DFT results

At the PBEsol+DMFT level, TiPtAg [I4mm] shows an electronic specific heat coefficient of 4.242 mJ/(mol K²).

According to r2SCAN meta-GGA, half-Heusler RhTiSb has a mean coefficient of linear thermal expansion at T = 300 K of 7.148 ppm/K, a mean Gruneisen parameter ⟨γ⟩ (300 K) of 1.643, a heat capacity at 300 K under constant pressure of 70.35 J/(mol K) and an entropy (298.15 K) of 90.66 J/(mol K).

According to PBEsol+DMFT, rhombohedral Sn4AuCo2 [R-3m] (at 5 GPa) has an electronic specific heat coefficient of 9.674 mJ/(mol K²).

At the r2SCAN meta-GGA level, amorphous Co73B27 (remark: a learned potential made the glass) shows a phonon contribution to the entropy at 300 K of 2.84 k_B per atom and a zero-point energy of 52.8 meV atom⁻¹.

According to r2SCAN meta-GGA, K3V(O2)4 [I-42m] has a S_vib at 50 K of 32 J/(mol K), a S_vib at 100 K of 96 J/(mol K), a S_vib at 200 K of 208 J/(mol K), a S_vib at 298 K of 294 J/(mol K), a S_vib at 600 K of 475 J/(mol K) and a S_vib at 1000 K of 620 J/(mol K).

According to r2SCAN meta-GGA, Sc7BCl12 [R3] has a heat capacity C_v at 50 K of 102 J/(mol K), a heat capacity C_v at 100 K of 266 J/(mol K), a heat capacity C_v at 200 K of 408 J/(mol K), a heat capacity C_v at 298 K of 454 J/(mol K), a heat capacity C_v at 600 K of 486 J/(mol K) and a heat capacity C_v at 1000 K of 494 J/(mol K).

At the r2SCAN meta-GGA level, orthorhombic Sc4CSe3 [Cmmm] shows an E above hull of 19 meV atom⁻¹, an atomization energy per atom of 5.52 eV per atom, a DOS at the Fermi level of 0.36 per eV per atom, a bare linear specific-heat coefficient γ_b of 6.80 mJ/(mol K²) and a density ρ of 4.82 g/cm³.

At the r2SCAN meta-GGA level, ScS [P63/mmc] shows an E above hull of 60 meV atom⁻¹, an atomization energy per atom of 5.55 eV per atom, a DOS at the Fermi level of 0.54 per eV per atom, a bare linear specific-heat coefficient γ_b of 2.52 mJ/(mol K²) and a density ρ of 3.55 g/cm³. Experiment gives ScS (Fm-3m) a Sommerfeld coefficient of 5.16 mJ/(mol K²) (below 9 K, from the specific heat, on a polycrystal) and a density of 3.66 g/cm³ (x-ray).